First-principles data

r²SCAN+rVV10 gives RaNiPdSi$_{2}$ (001) (Pbcm) (spin-paired calculation) an E$_{vac}$ − E$_{F}$ of 1.67 eV. PBE+D4 gives beta-Ag$_{2}$Te (001) (11.4 Å thick film) an E$_{vac}$ − E$_{F}$ of 4.13 eV. DFT (r2SCAN) gives the (010) surface of TaWMo2 (Cmm2) (9.1 Å film) an E$_{vac}$ − E$_{F}$ of 4.72 eV. r²SCAN+rVV10 predicts that B20 RuGe (100) (P2$_{1}$3) has an E$_{vac}$ − E$_{F}$ of 4.67 eV. DFT (r2SCAN) gives YbPt$_{2}$Si$_{2}$ (112) (I4/mmm) an E$_{vac}$ − E$_{F}$ of 4.32 eV. DFT-PBEsol predicts that a sheet of NbSTe (R3m) (3-layer stack) (remark: doubtful) has an E$_{vac}$ − E$_{F}$ of 4.95 eV. DFT (r2SCAN) predicts that LaRhGe (100) (Pnma) has an E$_{vac}$ − E$_{F}$ of 3.20 eV. DFT-PBE gives the (0001) surface of NiPt2B2 (R-3m) (no spin) an E$_{vac}$ − E$_{F}$ of 5.20 eV. r²SCAN+rVV10 gives PaTe (210) (Pm$\bar{3}$m) an E$_{vac}$ − E$_{F}$ of 3.57 eV. DFT (LDA) predicts that a magnesium dopant on a bismuth site (Mg$_\text{Bi}$) in a sheet of BiSbSeTe$_{2}$ (substitution level 1/4) (remark: doubtful) has an E$_{vac}$ − E$_{F}$ of 5.24 eV. r²SCAN+rVV10 gives TiNb$_{2}$SnH$_{2}$ (110) (Ama2) an E$_{vac}$ − E$_{F}$ of 3.96 eV. DFT-PBE predicts that MgHg$_{2}$ (110) (I4/mmm) has an E$_{vac}$ − E$_{F}$ of 3.92 eV. r²SCAN+rVV10 predicts that PtPb$_{2}$ (110) (I4/mcm) has an E$_{vac}$ − E$_{F}$ of 3.96 eV. DFT-PBE predicts that AuAg$_{3}$ (11$\bar{2}$0) (R$\bar{3}$m) (8.8 Å thick film) has an E$_{vac}$ − E$_{F}$ of 4.38 eV. DFT-PBE gives HfZrVN$_{3}$ (11$\bar{2}$0) (P3m1) (9.5 Å thick film) (remark: doubtful) an E$_{vac}$ − E$_{F}$ of 3.22 eV. DFT (r2SCAN) gives a (001) film of NiSi (approximately 8 Å thick) an E$_{vac}$ − E$_{F}$ of 4.59 eV. AM05 gives ordered NiGe$_{0.5}$Si$_{0.5}$ (100) (Pmn2$_{1}$) (5.1 Å thick film) an E$_{vac}$ − E$_{F}$ of 4.28 eV. LAK predicts that rock-salt SnSe (110) (Fm$\bar{3}$m) (14.7 Å thick film) (remark: doubtful: the k-mesh, or the interpolation on it, may be too coarse) has an E$_{vac}$ − E$_{F}$ of 4.00 eV. In the lab, SnSe (Pnma) shows a work function of 3.9 eV. DFT (r2SCAN) gives the (001) facet of rammelsbergite (NiAs$_{2}$) (5.4 Å thick film) an E$_{vac}$ − E$_{F}$ of 5.01 eV. r²SCAN+rVV10 gives Hf$_{2}$Ni (211) (I4/mcm) (spin-paired calculation) an E$_{vac}$ − E$_{F}$ of 4.19 eV. DFT (LDA) gives B11 TiCu (001) (11.7 Å thick film) an E$_{vac}$ − E$_{F}$ of 3.56 eV. r²SCAN+D3(BJ) predicts that the (001) surface of Al (Fm-3m) (10.0 Å film) (remark: doubtful) has an E$_{vac}$ − E$_{F}$ of 4.36 eV. Experimentally, it has a work function of 4.41 eV (fcc, (001) face). DFT-PBEsol gives a sheet of TaAsCl (+3.2% uniaxial strain along a shortest lattice vector) (remark: doubtful: the cells may differ in a second way, such as a distortion that only some of them made, so their differences needn't come from the stated change) an E$_{vac}$ − E$_{F}$ of 5.16 eV. DFT (r2SCAN) gives the (10-10) surface of Ba4PdPt3 (P-3m1) an E$_{vac}$ − E$_{F}$ of 1.81 eV. DFT-PBE gives NbMo$_{2}$ (100) (Fmmm) (6.4 Å thick film) (remark: doubtful: the cells may differ in a second way, such as a distortion that only some of them made, so their differences needn't come from the stated change) an E$_{vac}$ − E$_{F}$ of 3.78 eV. DFT (r2SCAN) gives AuCu3-type LaTl$_{3}$ (111) an E$_{vac}$ − E$_{F}$ of 3.50 eV. DFT-PBE predicts that LiPd$_{2}$Pb (111) (Fm$\bar{3}$m) has an E$_{vac}$ − E$_{F}$ of 3.25 eV. DFT (r2SCAN) predicts that Mn$_{3}$Fe$_{4}$ (0001) (R$\bar{3}$m) (11.2 Å thick film) (remark: doubtful) has an E$_{vac}$ − E$_{F}$ of 3.82 eV. r²SCAN+rVV10 predicts that La$_{2}$SnSb$_{3}$ (111) (P$\bar{4}$m2) has an E$_{vac}$ − E$_{F}$ of 3.91 eV. PW91 gives the (001) surface of NiAl (Pmmn) (10.2 Å film) an E$_{vac}$ − E$_{F}$ of 3.86 eV. As measured, NiAl (CsCl structure (B2), Pm-3m) has a work function of 4.81 eV ((110) face, photoemission low-energy cutoff). PW91 gives PtSn$_{4}$ (001) (Ccce) (9.8 Å thick film) an E$_{vac}$ − E$_{F}$ of 4.34 eV. In experiments on PtSn4 (orthorhombic PtSn4, Ccce), the work function is 4.7 eV (film, (010) face, photoemission secondary electron cut-off). DFT (r2SCAN) predicts that a (100) film of RuP (approx. thickness 8 Å, As instead of the outermost P) has an E$_{vac}$ − E$_{F}$ of 4.67 eV.